Q: What does PBE give for Pb3NBi (Pm-3m)?
A: The mean atomic volume is 26.8 Å^3/atom.

Task: estimate the r2SCAN result for Y3Ru2Si3 (Cmcm).
Answer: mean atomic volume 19.3 Å^3/atom

Q: What does r2SCAN+rVV10 give for Al<sub>4</sub>PrRhSi<sub>2</sub> (P4/mmm, #123)?
A: The mean atomic volume is 17.9 Å^3/atom.

Task: estimate the MACE-MPA-0 (machine-learned potential) result for Ga (Cmce) (at 10 GPa).
Answer: mean atomic volume 17.7 Å^3/atom
Experiment gives Ga (Cmce) at ambient pressure a volume of 19.59 Å³/atom (diffraction).